Task: estimate the B3PW91 result for Sn2PbTe3 (space group P-3m1, no. 164).
Answer: theoretical energy band gap 0.81 eV

Q: What does r2SCAN meta-GGA give for Ni7Si8 (space group P2/m, no. 10)?
A: The theoretical energy band gap is 0.00 eV.

Task: estimate the HSE06 hybrid DFT result for 6H-MnSrO3 (space group P63/mmc, no. 194).
Answer: theoretical energy band gap 3.01 eV
In experiments on MnSrO3 (4H hexagonal perovskite, P63/mmc), the band gap is 2.5 eV (film, UV-Vis transmission).

Q: What does DFT-LDA give for TlLiCd3O4 (space group Cm) (on the lattice of CsLiCd3O4)?
A: The theoretical energy band gap is 1.27 eV.

Q: What does r2SCAN meta-GGA give for pyrochlore Ru2Lu2O7?
A: The theoretical energy band gap is 0.12 eV.

Q: What does HSE06 hybrid DFT give for AcRh2O6 (space group P-31m)?
A: The theoretical energy band gap is 0.47 eV.

Task: estimate the HSE06 hybrid DFT result for MnCrP (space group Pnma, no. 62).
Answer: theoretical energy band gap 0.00 eV

Q: What does r2SCAN meta-GGA give for PbSr5Se6 (space group P-31m, no. 162) (on the lattice of Sr5PbTe6)?
A: The theoretical energy band gap is 2.68 eV.

Task: estimate the GW (G₀W₀@r2SCAN) result for ordered Hf0.5Ti0.5O2 (space group Cmmm, no. 65).
Answer: theoretical energy band gap 3.96 eV
Experiment gives Hf0.5Ti0.5O2 (orthorhombic, Pbcn) an optical gap of 3.42 eV (nanostructure, nanocrystalline sputtered film, allowed indirect transition, optical transmission).

Task: estimate the TASK result for AgC4N3 (space group Ima2, no. 46).
Answer: theoretical energy band gap 4.12 eV

Q: What does HSE06 hybrid DFT give for LiAtO3 (space group P63, no. 173)?
A: The theoretical energy band gap is 3.90 eV.

Q: What does HSE06 hybrid DFT give for Bi3Sr4 (space group I-43d, no. 220)?
A: The theoretical energy band gap is 0.00 eV.

Q: What does HSE06+D3(BJ) give for Sn2TiSe6 (space group C2/m, no. 12) (on the lattice of HfSn2Se6)?
A: The theoretical energy band gap is 0.51 eV.

Task: estimate the DFT (PBEsol) result for InSbF6 (space group C2/m, no. 12) (+2.25% shear strain between [100] and [010]).
Answer: theoretical energy band gap 2.82 eV

Q: What does QSGW give for PbTl2HgCl4 (space group C2/m, no. 12)?
A: The theoretical energy band gap is 3.63 eV.

Q: What does HSE06 hybrid DFT give for ZnCd6Se3Te4 (space group R3m, no. 160)?
A: The theoretical energy band gap is 1.05 eV.

Q: What does r2SCAN meta-GGA give for Cd2HgCs3F9 (space group P-3m1, no. 164)?
A: The theoretical energy band gap is 2.82 eV.

Task: estimate the HISS result for the (110) surface of SnMn2Sr2O8 (space group C2/m, no. 12) (5.2 Å film).
Answer: theoretical energy band gap 3.56 eV

Q: What does r2SCAN meta-GGA give for PdWNb2 (space group Cmmm, no. 65)?
A: The theoretical energy band gap is 0.00 eV.

Q: What does r2SCAN meta-GGA give for Co5SrP3 (space group Cmcm, no. 63)?
A: The theoretical energy band gap is 0.00 eV.

Task: estimate the r2SCAN meta-GGA result for BeB2O4 (space group Pna21, no. 33).
Answer: theoretical energy band gap 9.11 eV

Task: estimate the HSE06 hybrid DFT result for InLa2N (space group P63/mmc, no. 194).
Answer: theoretical energy band gap 0.00 eV

Task: estimate the revTPSS result for CrCl2 (space group Pnnm, no. 58).
Answer: theoretical energy band gap 1.25 eV

Task: estimate the HSE06 hybrid DFT result for NiY7Se5 (space group Cmcm, no. 63).
Answer: theoretical energy band gap 0.00 eV